DFT results

We ran r²SCAN+U on TlSr3NiO6 in C2/c and found that its magnetisation μ$_{0M}$ is 0.076 T.

When a Li$_{Ga}$-N$_{O}$ pair in monoclinic Ga$_{2}$O$_{3}$ is calculated with HSE06 (remark: Li_Ga–N_O(+5) has rearranged away from the named sites; the host may rearrange around Li_Ga–N_O(+5); Li_Ga–N_O(+5) may not be converged), the binding energy E$_{b}$ (isolated defects minus complex) for (Li$_{Ga}$-N$_{O}$)$^{•••••}$ formed from Li$_{Ga}^{•}$ + N$_{O}^{••••}$ is 3.85 eV.

When holes in monoclinic Cu$_{2}$ZrTeS$_{2}$ in C2/m is calculated with HSE06 with spin–orbit coupling, the thermoelectric power (TEP) at 600 K with doping of 1e+18 per cubic centimetre is 494 μV K⁻¹, the thermoelectric power (TEP) at 600 K with doping of 1e+19 per cubic centimetre is 301 μV K⁻¹ and the thermoelectric power (TEP) at 600 K with doping of 1e+20 per cubic centimetre is 112 μV K⁻¹.

When tetragonal Fe$_{4}$Zn$_{5}$ in I4/mmm is calculated with r2SCAN, the lightness in the CIE L*a*b* color space is 79, the redness (a*) is 0.00, the b* value is 6 and the CIELAB chroma C* is 6.

We ran r²SCAN+rVV10 on BaGa2Te4 in P4/nbm and found that its modulus of rigidity (G) is 15.2 GPa, its E-modulus is 38.1 GPa, its Poisson's ratio (μ) is 0.25, its mass density is 5.38 g cm⁻³, its bulk modulus is 25.5 GPa and its universal anisotropy is 0.20.

When La6GeTe5 in C2/m is calculated with HSE06, the calculated energy gap is 0.00 eV.

We ran r2SCAN on tetragonal YZrRh$_{2}$ in P4/mmm (remark: metallic, and in good metals electrons carry most of the heat) and found that its ratio of bulk modulus to shear modulus is 3.60, its v$_{l}$ is 4.70 km/s, its transverse elastic wave velocity v$_{t}$ is 2.12 km/s, its average sound velocity is 2.39 km/s, its Debye temperature T$_{D}$ is 267 K and its minimum lattice thermal conductivity κ$_{min}$ is 0.70 W/(m K).

We ran r²SCAN+rVV10 on tetragonal Rb$_{2}$EuCdBi$_{2}$ in P-4m2 and found that its electron effective mass is 0.52 m_e.

We ran r2SCAN on orthorhombic Ca$_{3}$Ir$_{2}$Cu$_{2}$Si$_{4}$ in Immm and found that its mean net atomic charge of Ca from Bader analysis is 1.41 e, its mean net atomic charge of Ir from Bader analysis is -1.54 e, its mean net atomic charge of Cu from Bader analysis is -0.63 e and its mean net atomic charge of Si from Bader analysis is 0.03 e.

We ran r²SCAN+SOC on rhombohedral Ta$_{2}$Ag$_{2}$C in R-3m and found that its calculated energy gap is 0.00 eV.

When Rh2S3 in R-3c is calculated with r2SCAN, the mass density is 6.14 g cm⁻³ and the energy of cohesion is 4.58 eV per atom. In experiments on Rh2S3 (Pbcn), the density is 6.4 g/cm³ (298 K) and the cohesive energy is 4.61 eV per atom.

We ran r²SCAN+rVV10 on monoclinic Si$_{2}$Se$_{3}$S in Cm (remark: without LO-TO splitting) and found that its highest phonon wavenumber at q = 0 (without LO–TO splitting) is 561 cm⁻¹.

When monoclinic Sr$_{2}$YTaO$_{6}$ in P2$_{1}$/c (at 8 GPa) is calculated with r2SCAN, the calculated energy gap is 4.50 eV. In experiments on Sr2YTaO6 (P21/c) at ambient pressure, the band gap is 4.7 eV (powder, diffuse reflectance).

We ran r²SCAN+rVV10 with HSE06 band edges on a V$_{Se}$ center in 3R-MoSeS and found that its acceptor ionization energy (-1/0) is 0.74 eV, its (-1/0) thermodynamic transition level below the conduction band edge is 0.62 eV, its (-2/-1) thermodynamic transition level above the valence band edge is 1.21 eV and its (-2/-1) thermodynamic transition level below the conduction band edge is 0.16 eV.

We ran r²SCAN with spin–orbit coupling on holes in trigonal WMo$_{2}$Se$_{2}$S$_{4}$ in P3m1 (remark: The undoped crystal's own electrons and holes change the coefficient by 10 μV/K or more up to 10¹⁹ per cm³ at 900 K, and the second set's often at heavier doping and lower temperature too. Those values hang on the gap, and on giving electrons and holes the same relaxation time. r2SCAN usually makes a gap too narrow. HSE06 gives these bands a gap of 1.08 eV) and found that its thermoelectric power (TEP) at 600 K with doping of 1e+18 per cubic centimetre is 608 μV K⁻¹, its thermoelectric power (TEP) at 600 K with doping of 1e+19 per cubic centimetre is 417 μV K⁻¹, its thermoelectric power (TEP) at 600 K with doping of 1e+20 per cubic centimetre is 226 μV K⁻¹ and its thermoelectric power (TEP) at 600 K with doping of 1e+21 per cubic centimetre is 86 μV K⁻¹.

We ran r²SCAN, quasi-harmonic to first order on tetragonal YZr$_{4}$N$_{4}$ in I4/m and found that its α$_{V}$/3 at 300 K (r2SCAN) is 6.5 ×10⁻⁶ K⁻¹, its r²SCAN mean coefficient of linear thermal expansion (CLTE) between 300 and 1000 K is 7.5 ×10⁻⁶ K⁻¹, its r2SCAN Grüneisen parameter γ at 300 K is 1.54 and its (∂P/∂T)_V at 300 K (r2SCAN) is 3.76 MPa/K.

We ran HSE06 on monoclinic CdC$_{2}$N$_{2}$S$_{2}$ in C2/c (remark: doubtful) and found that its electron effective mass is 1.40 m_e.

We ran r²SCAN+U on Cr(OH)Cl2·H2O in I41 and found that its mass density is 2.10 g cm⁻³ and its energy relative to competing phases is 60 meV atom⁻¹.

When monoclinic Zn$_{2}$VO$_{3}$(PO$_{4}$) in Cm is calculated with r2SCAN, the constant-volume specific heat capacity at 298 K is 0.595 kJ/(kg K).

When hexagonal Ti$_{3}$Mn$_{3}$Ge$_{2}$Si in P-62m is calculated with r2SCAN, the plasma frequency is 2.09 eV, the RMS Fermi velocity is 2.42 ×10⁵ m/s, the ρλ is 31.5 ×10⁻¹⁶ Ω m², the ħω_p,min is 1.40 eV, the largest principal plasma frequency is 3.02 eV and the ρ$_{0λ}$ along the best axis is 16.4 ×10⁻¹⁶ Ω m².

When monoclinic RbVP$_{2}$S$_{7}$ in C2 (at 300 K) is calculated with r²SCAN+rVV10, the median phonon group velocity (heat-carrying modes, minimum-κ direction) is 1.1 km/s and the median heat-carrier lifetime in the least thermally conductive direction is 3.5 ps.

When hexagonal PdCu$_{15}$ in P-6m2 is calculated with LDA, the DOS within ~0.4 eV of E$_{F}$ is 0.344 states/eV per atom.

When hexagonal Nb in P6$_{3}$/mmc is calculated with r2SCAN, the calculated energy gap is 0.00 eV. Measurements on Nb (phase not stated) find a band gap of 0 eV (a metal, no gap).

When RbNbO3 in P4mm is calculated with r2SCAN, the mass density is 4.64 g cm⁻³, the energy relative to competing phases is 19 meV atom⁻¹ and the energy of cohesion is 5.85 eV per atom.

We ran r²SCAN+rVV10 on SiGe (110) [F-43m] on ZnS (110) [F-43m] and found that its interface separation work (W$_{sep}$) is 1.90 J/m^2 and its closest atomic contact across the interface is 2.25 Å.

We ran HSE06 on the Al 2p3/2 core level of chalcopyrite CuAlSe$_{2}$ and found that its binding energy relative to the valence band maximum is 73.56 eV.

When tetragonal BaYMn$_{2}$S$_{5}$ in P4/mmm is calculated with r2SCAN, the lightness in the CIE L*a*b* color space is 57, the redness (a*) is 0.00, the b* value is -9 and the CIELAB chroma C* is 9.

When monoclinic GeSi$_{2}$Se$_{6}$ in C2/c (at 600 K) is calculated with r²SCAN+rVV10, the percentage ratio of third-order to harmonic forces under classical thermal sampling is 23, the 100 × τ$_{4ph}$⁻¹/τ$_{total}$⁻¹ for heat-carrying modes is 20 and the percentage of lattice thermal conductivity from wave-like tunnelling is 20.

We ran r2SCAN on hexagonal Ti$_{4}$SnC$_{3}$ in P6$_{3}$/mmc (remark: metallic, and in good metals electrons carry most of the heat) and found that its Wiedemann–Franz estimate of κ$_{e}$ at T = 300 K is 35 W/(m K), its ratio of bulk modulus to shear modulus is 1.35, its v$_{l}$ is 8.00 km/s, its transverse elastic wave velocity v$_{t}$ is 4.88 km/s, its average sound velocity is 5.39 km/s, its Debye temperature T$_{D}$ is 692 K and its minimum lattice thermal conductivity κ$_{min}$ is 1.8 W/(m K).

We ran r2SCAN on monoclinic Sc$_{4}$Se$_{3}$S$_{2}$ in C2/m (remark: metallic, and in good metals electrons carry most of the heat) and found that its Wiedemann–Franz estimate of κ$_{e}$ at T = 300 K is 14 W/(m K), its ratio of bulk modulus to shear modulus is 1.48, its v$_{l}$ is 5.53 km/s, its transverse elastic wave velocity v$_{t}$ is 3.29 km/s, its average sound velocity is 3.64 km/s, its Debye temperature T$_{D}$ is 390 K and its minimum lattice thermal conductivity κ$_{min}$ is 0.87 W/(m K).

When ScInTe3 in Cmc21 (at 300 K) is calculated with r²SCAN+rVV10, the κ$_{L}$ along a in a single 100 nm grain is 2.7 W/(m K), the intragrain lattice thermal conductivity along b for a grain size of 100 nm is 0.35 W/(m K) and the lattice thermal conductivity κ$_{L}$ of an individual 100 nm crystallite along the c axis is 1.7 W/(m K).

When orthorhombic Ca$_{4}$Au$_{3}$In in Pmmm is calculated with r2SCAN, the volume is 24.6 Å³/atom.